RbU2Se5 in Immm / r²SCAN+rVV10 / magnetization M 0.00 μ_B/atom
TaRh3Si in P6_3/mmc / r²SCAN / ΔEf -0.49 eV atom⁻¹
Zr3Fe7ZnAl in R3m / r²SCAN / ρ × λ (worst axis) 68.4 ×10⁻¹⁶ Ω m²
amorphous Al45Y24Si19Hf12 oxynitride with 19% N / r²SCAN+rVV10 (remark: a learned potential made the glass) / mass density ρm 4.50 g/cm^3
chalcopyrite MgSiAs2 in I-42d, -1.5% biaxial strain in the (001) plane / SevenNet-l3i5+D3(BJ) (machine-learned potential) (remark: without LO-TO splitting) / highest-frequency Γ mode without LO–TO splitting 378 cm^-1
La2ZnSn in P4/mmm / r²SCAN / N(EF) including spin-orbit coupling 0.60 per eV per atom
Sr3SeS2 in Immm / r²SCAN+rVV10 / C11 94.8 GPa / C12 17.1 GPa / C13 42.9 GPa / C22 120 GPa / C23 17.0 GPa / C33 94.8 GPa
Rb3Sc2PaTe6 in C2/m / r²SCAN+rVV10 / D(EF) 0.64 per eV per atom
Li8Sr3Ca3CuP3N12 in P2_1 / an estimate of Ce³⁺'s light (r²SCAN+U ΔSCF and a learned potential's force constants) / predicted Stokes shift ΔS of the Ce³⁺ activator 0.49 eV / estimated spectral width of each of the two luminescence bands of trivalent cerium at 300 K 289 meV
bixbyite Sc2O3 in Ia-3, diffusion of interstitial germanium, q = +4 / HSE06 / energy barrier for three-dimensional migration 1.80 eV
ZrPdAuSn in F-43m, in the ZrPdCuSn lattice / HSE12s (remark: without LO-TO splitting) / highest-frequency Γ mode without LO–TO splitting 181 cm^-1
C22H40N14S4 in P-1 / r²SCAN+rVV10 / 2p orbital population per C atom (occupied states) 2.7 / centre of gravity of the occupied C 2p states with respect to the top of the valence band -5.27 eV / 1s orbital population per H atom (occupied states) 0.6 / centre of gravity of the occupied H 1s states with respect to the top of the valence band -6.06 eV / 2p orbital population per N atom (occupied states) 3.8 / centre of gravity of the occupied N 2p states with respect to the top of the valence band -5.03 eV
Sc2C3N6 in R-3c / r²SCAN / computed Eg 3.69 eV
Al0.5Ga0.5As/AlAs0.8125P0.1875 on GaAs(001) / HSE06+SOC / ΔEc (AlAs0.8125P0.1875 relative to Al0.5Ga0.5As) -0.360 eV / ΔEv (Al0.5Ga0.5As relative to AlAs0.8125P0.1875) 0.363 eV / computed Eg(Al0.5Ga0.5As) 1.956 eV / computed Eg(AlAs0.8125P0.1875) 1.959 eV
BaY(PO4)2 in C2/m / r²SCAN / electron density-of-states effective mass 2.3 m_e / effective density of states in the conduction band at 300 K 8.8e+19 cm⁻³ / E_CBM(opposite spin) − E_CBM 4.80 eV / mh* 2.5 m_e / effective hole mass for density of states calculations 3.0 m_e / effective density of states for holes at T = 300 K 1.3e+20 cm⁻³
Ag2HgSnTe3S in Cm, V_Hg defect, optimal growth conditions for forming the defect / r²SCAN+rVV10 with HSE06 band edges (remark: further charges may be stable) / formation energy (EF = Eg/2) 1.10 eV
GeSi17C18 in Cm, (010)-oriented surface / band alignment (HSE06, as a correction to r²SCAN+rVV10) / HSE06 driving force for photocatalytic H₂ evolution at pH 7 0.90 eV / VBM offset below the O₂/H₂O redox level at pH 7 (HSE06) 1.08 eV / minimum HSE06 band-edge margin of the lowest-energy surface for straddling the water redox potentials at neutral pH 0.90 eV
LaRe4Ge2 in Pnnm / PBEsol / crystallographic density Dx 14.39 g/cm^3 / energy relative to the most stable decomposition products 128 meV/atom / total density of states (TDOS) at EF 0.49 per eV per atom
Li2W2O7 in P-1, H_i defect, optimal growth conditions for forming the defect / r²SCAN with HSE06 band edges / formation energy in the +1 charge state with the Fermi level at the valence band maximum -2.51 eV / formation energy in the 0 charge state with the Fermi level at the valence band maximum 1.24 eV / formation energy in the -1 charge state with the Fermi level at the valence band maximum 5.93 eV
MgBeB4C4 in Cm / r²SCANh / cell volume per atom 8.6 Å³/atom
ordered In0.4Ga0.6 in Fdd2 / r²SCAN / computed Eg 0.00 eV
InGaWO6 in P-31c, -1% uniaxial deformation along [0001] / HSE06 / strain averaged over the two transverse directions 0.244 %
Ti2MnCo3 in Cmmm / r²SCAN+SOC / magnetocrystalline anisotropy coefficient 0.33 MJ/m³ / magneto-crystalline anisotropy energy E_MCA 0.039 meV per magnetic atom / anisotropy field 0.92 T / hardness parameter κ 0.71 / theoretical maximum energy product 161 kJ/m³ / spin-only saturation magnetization μ₀M_s 0.90 T
Ca2Pd6Ge in R-3m / r²SCAN / B0 116 GPa